crystal & symmetry & theory & heat capacity at constant pressure at 300 K by r2SCAN [J/(mol K)] & experimental value \\
\hline
YSiB & P-6m2 & r2SCAN, quasi-harmonic to first order, at constant pressure & 60.0 & - \\
orthorhombic MnHoO$_{3}$ & - & r2SCAN, quasi-harmonic to first order, at constant pressure, with the electrons' part, if any & 99.5 & MnHoO3 (P63cm): heat capacity 105.7 J/(mol K) (298 K, one fit to own DSC data) \\
rock-salt LaS & Fm-3m & r2SCAN+rVV10, quasi-harmonic to first order, at constant pressure, with the electrons' part, if any & 48.0 & heat capacity 11.498 cal/(mol K) (298 K) \\
TaBO4 & I41/amd & r2SCAN, quasi-harmonic to first order, at constant pressure & 89.4 & - \\
Th2CN & R-3m & r2SCAN, quasi-harmonic to first order, at constant pressure, with the electrons' part, if any & 92.4 & - \\
cubic Na$_{2}$S & - & r2SCAN, quasi-harmonic to first order, at constant pressure & 72.6 & heat capacity 82.8 J/(mol K) (298 K) \\
TaNdO$_{4}$ & C2/c & r2SCAN, quasi-harmonic to first order, at constant pressure, with the electrons' part, if any & 116.4 & heat capacity 121.4 J/(mol K) (powder, 298.15 K, adiabatic calorimetry) \\
ε-SnAg$_{3}$ & Pmmn & r2SCAN, quasi-harmonic to first order, at constant pressure, with the electrons' part, if any & 104.8 & - \\
Heusler SnTiRu$_{2}$ & Fm-3m & r2SCAN, quasi-harmonic to first order, at constant pressure & 93.6 & - \\
Li2Si2O5 & Ccc2 & r2SCAN, quasi-harmonic to first order, at constant pressure, with the electrons' part, if any & 143.1 & heat capacity 144.7 J/(mol K) (powder, 298.15 K, adiabatic calorimetry) \\
CuAu-type InCuS$_{2}$ & - & r2SCAN, quasi-harmonic to first order, at constant pressure, with the electrons' part, if any & 92.4 & - \\
PbTl$_{2}$Sb & P4/nmm & r2SCAN, quasi-harmonic to first order, at constant pressure, with the electrons' part, if any & 107.6 & - \\
Zn$_{4}$TmLi$_{2}$ & P6$_{3}$/mmc & r2SCAN, quasi-harmonic to first order, at constant pressure, with the electrons' part, if any & 167.3 & - \\
SrS$_{2}$ & P4/mbm & r2SCAN, quasi-harmonic to first order, at constant pressure & 70.5 & - \\
SnAs$_{2}$O$_{7}$ & C2 & r2SCAN, quasi-harmonic to first order, at constant pressure, with the electrons' part, if any & 178 & - \\
Ni$_{2}$LaP$_{2}$ & I4/mmm & r2SCAN, quasi-harmonic to first order, at constant pressure, with the electrons' part, if any & 117.5 & - \\